Calculated properties

- CsO2Cl [Cmcm, No. 63]: HSE06+BSE binding energy of the lowest direct exciton 3.329 eV
- B-ditantalum pentoxide, +2% (100) biaxial strain, out-of-plane dimension fixed: G0W0+BSE binding energy of the lowest direct exciton 0.439 eV, energy of the lowest bright exciton 4.633 eV, refractive index at 589 nm with excitons 2.327 [lab value: unstrained Ta2O5 (phase not stated): refractive index = 2.28 (at 400 nm)]
- α-perfluoromethane: HSE06+BSE binding energy of the lowest direct exciton 3.407 eV, energy of the lowest bright exciton 9.573 eV, refractive index at 589 nm with excitons 1.336
- MgP2O6 [P-31m]: HSE06+BSE binding energy of the lowest direct exciton 0.869 eV, energy of the lowest bright exciton 7.932 eV, refractive index at 589 nm with excitons 1.743 [lab value: MgP2O6 (amorphous): refractive index = 1.4974 (at 546.06 nm, melt-quenched glass)]
- α-cristobalite silicon(IV) oxide, -1% biaxial strain parallel to (100): HSE06+BSE binding energy of the lowest direct exciton 1.312 eV, refractive index at 589 nm with excitons 1.551 [lab value: unstrained SiO2 (α-cristobalite, P41212): refractive index = 1.486; unstrained SiO2 (α-quartz, P3121): exciton binding energy = 0.6 eV (single crystal, approximate, absorption edge minus first exciton peak)]
- rhombohedral potassium metaniobate [R3m, No. 160], +1.5% strain along the [1-100] axis, no transverse cell relaxation: HSE06+BSE binding energy of the lowest direct exciton 0.717 eV, energy of the lowest bright exciton 3.978 eV, refractive index at 589 nm with excitons 2.337 [lab value: unstrained KNbO3 (Amm2): refractive index = 2.2912 (single crystal, at 600 nm)]
- Li2TeF6 [P-31m], P-31m order with 67% unlike pairs: HSE06+BSE binding energy of the lowest direct exciton 1.597 eV, energy of the lowest bright exciton 4.012 eV, refractive index at 589 nm with excitons 1.768
- aluminum orthoniobate [P2/c, No. 13]: HSE06+BSE binding energy of the lowest direct exciton 0.863 eV, energy of the lowest bright exciton 4.083 eV, refractive index at 589 nm with excitons 2.239
- C3H6N8 [P-1]: HSE06+BSE binding energy of the lowest direct exciton 1.118 eV, energy of the lowest bright exciton 4.171 eV, refractive index at 589 nm with excitons 1.919
- titanium(IV) oxide [Fd-3m, No. 227]: G0W0+BSE binding energy of the lowest direct exciton 1.030 eV, energy of the lowest bright exciton 4.731 eV, refractive index at 589 nm with excitons 1.833 [lab value: TiO2 (phase not stated): refractive index = 2.7 (in the visible); TiO2 (rutile, P42/mnm): exciton binding energy = 6 meV]
- LiZnSbO4 [I-4, No. 82]: HSE06+BSE binding energy of the lowest direct exciton 0.781 eV, energy of the lowest bright exciton 3.200 eV, refractive index at 589 nm with excitons 1.937
- C10H10O4Te2 [P-1, No. 2], external pressure of 0.5 GPa: G0W0+BSE binding energy of the lowest direct exciton 1.037 eV, energy of the lowest bright exciton 3.804 eV, refractive index at 589 nm with excitons 1.933
- fcc Ar [Fm-3m]: HSE06+BSE binding energy of the lowest direct exciton 2.487 eV, energy of the lowest bright exciton 7.702 eV, refractive index at 589 nm with excitons 1.393 [lab value: exciton binding energy = 2.36 eV (solid, depends on the exciton model applied), refractive index = 1.29 (solid, at 488 nm, 60 K)]
- scandium orthoniobate [C2/m, No. 12]: HSE06+BSE binding energy of the lowest direct exciton 0.768 eV, energy of the lowest bright exciton 4.640 eV, refractive index at 589 nm with excitons 2.168
- theta-Al2O3 [C2/m], -1% uniaxial strain along [010]: HSE06+BSE binding energy of the lowest direct exciton 0.554 eV, energy of the lowest bright exciton 6.369 eV, refractive index at 589 nm with excitons 1.772 [lab value: unstrained Al2O3 (R-3c): exciton binding = 0.13 eV (from a model of the critical points, by vacuum ultraviolet spectroscopy); unstrained Al2O3 (phase not stated): refractive index = 1.755 (at 1030 nm)]
- magnesium carbonate [P321, No. 150], uniaxial strain ∥ [0001]: +1%: G0W0+BSE binding energy of the lowest direct exciton 3.078 eV, energy of the lowest bright exciton 7.163 eV, refractive index at 589 nm with excitons 1.646 [lab value: unstrained MgCO3 (trigonal): refractive index = 1.7 (at 589 nm, higher of two listed values)]